crystal  space group  case  method  cell volume per atom [Å3/atom]  experiment
Ni2PtGe4  No. 166  biaxially strained by +1.2% in the (0001) plane  PET-OMat-S (machine-learned potential)  16  -
Al5P4As  I-4  -  PET-OMat-S (machine-learned potential)  21  -
KLaSSe  R3m  -  GGA-PBEsol  30  -
MoPaY2O8  No. 65  -  r²SCAN  14  -
CuRbBr2F  No. 11  -  r²SCAN+U+rVV10  24  -
In4LaY  F-43m  -  HSEsol  25  -
TaCuBa2Te5  No. 1  -  r²SCAN  32  -
CdI2-type germanium diiodide  No. 164  -  GGA-PBEsol  35  GeI2 (P-6m2): volume = 32.94 Å³/atom (diffraction)
Ag3Ru5  No. 38  -  GGA-PBEsol  15  -
red-phase NaCoPO4  P21/c  -  r²SCAN+U  11  -
CrBaLi3N3  No. 148  -  r²SCAN  12  -
NbSc3As4  No. 194  -  GGA-PBEsol  19  -